CoNiSiP (space group #129) / r2SCAN meta-GGA / net magnetization: 0.00 μB/atom
Mn3CuSi4 (space group #146) / r2SCAN meta-GGA / bulk modulus K: 187 GPa
Pr2O3 (space group #12), temperature: 1600 / PET-OMat corrected by r²SCAN / max(αa, αb, αc) − min(αa, αb, αc) for 300–1600 K (MD, DFT-corrected potential): 3.9 ppm/K
BeFeF5 (space group #36) / r²SCAN+U / ρ: 2.72 g/cm³ / signed distance to the hull of all other phases (positive above): 24 meV atom⁻¹
3R-MoSSe (space group #160), sheet, 2L / PBE+D3(BJ) / cleaving energy: 0.61 J m⁻²
NaAu3 (space group #156) / r2SCAN meta-GGA / shear modulus: 30 GPa / Young's modulus E: 80 GPa
GeTe (space group #62) / r²SCAN+rVV10, averaged at 300 K / mean hole effective mass mh*: 0.25 m_0 [measured: GeTe (R3m): hole mass = 0.3 m_e (2e+20 carriers per cm³, density-of-states)]
rhombohedral Bi2Te3 (space group R-3m) / optB86b-vdW / ρ: 7.59 g/cm³ / signed distance to the hull of all other phases (positive above): -47 meV atom⁻¹ [measured: density = 7.73 g/cm³ (tetradymite)]
HfP2S6 (space group #43) / r²SCAN+rVV10 / ρ: 3.06 g/cm³ / signed distance to the hull of all other phases (positive above): -20 meV atom⁻¹ / cohesive energy: 4.36 eV per atom
NiAuSn2 (space group P63/mmc) / r2SCAN meta-GGA / r2SCAN resistivity of a square wire of width 8 nm at 300 K: 24.1 micro-ohm cm
B2 RuGa (space group Pm-3m), at 3 GPa / r2SCAN meta-GGA / volume per atom: 13.3 Å3/atom [measured: RuGa (Pm-3m) at ambient pressure: volume = 13.64 Å³/atom (diffraction)]
Ca2TaWN4 (space group #187) / linear response in PBEsol / total EPC strength: 0.72
Na2ScBiSb (space group #129), +0.8% (001) biaxial strain / DFT (PBEsol) / length of lattice vector a: 4.265 Å / c lattice constant: 16.86 Å / ρ: 4.566 g/cm³ / mean nearest-neighbor separation: 3.058 Å / shortest center-to-vertex distance in the Bi coordination polyhedron: 3.026 Å / maximum first-shell bond length around bismuth: 3.487 Å
chalcopyrite BeSiN2 (space group I-42d) / r²SCANh / net magnetization: 0.00 μB/atom
BaAl2 (space group P4/nmm) / DFT (PBEsol) / wavenumber of the lowest-lying optical phonon at the Brillouin zone centre (negative if imaginary): 80.12 1/cm
Cs5GdO4 (space group #36) / r2SCAN meta-GGA / volume per atom: 29.5 Å3/atom
NaFePdF6 (space group P312) / r²SCAN+rVV10 / maximum magnetic moment on an individual atom: 3.97 Bohr magnetons / net magnetization: 0.32 T / energy by which FM order is favored over the best competing order: 45.7 meV per magnetic atom
ZrIr5AuAl3 (space group P4/mmm) / r2SCAN meta-GGA / ρ: 15.12 g/cm³ / signed distance to the hull of all other phases (positive above): 26 meV atom⁻¹ / cohesive energy: 6.43 eV per atom / density of states at the Fermi level: 0.34 per eV per atom
LaAuSb (space group #194) / r2SCAN meta-GGA / computed band-gap energy: 0.00 eV
4H-SiC, doped with 10^16.7 cm⁻³ Sc, grown at 2100 °C with anion share 1 and 10^−1 bar of hydrogen / r²SCAN (remark: hydrogen from H2 or its compound with the anion, whichever gives it the lower chemical potential; in holes, at the solubility limit) / log10 of the doping limit in cm⁻³: 15.98
LiCdBS3 (space group #9) / r²SCAN, static, by perturbation theory / powder average of the second-order non-linear coefficient d at zero frequency: 11.61 pm/V / maximum static SHG coefficient for parallel polarizations: 17.06 pm/V
RbGaH2 (space group #63) / r2SCAN meta-GGA / volume per atom: 20.0 Å3/atom [measured: RbGaH2 (Pnma): volume = 19.94 Å³/atom (298 K, diffraction)]
NaBiTe2O8 (space group #5) / DFT (PBEsol) / heat of formation: -1.18 eV per atom
TaO2Cl (space group #63) / r²SCAN+rVV10 / ρ: 6.54 g/cm³ / signed distance to the hull of all other phases (positive above): 9 meV atom⁻¹ / cohesive energy: 6.52 eV per atom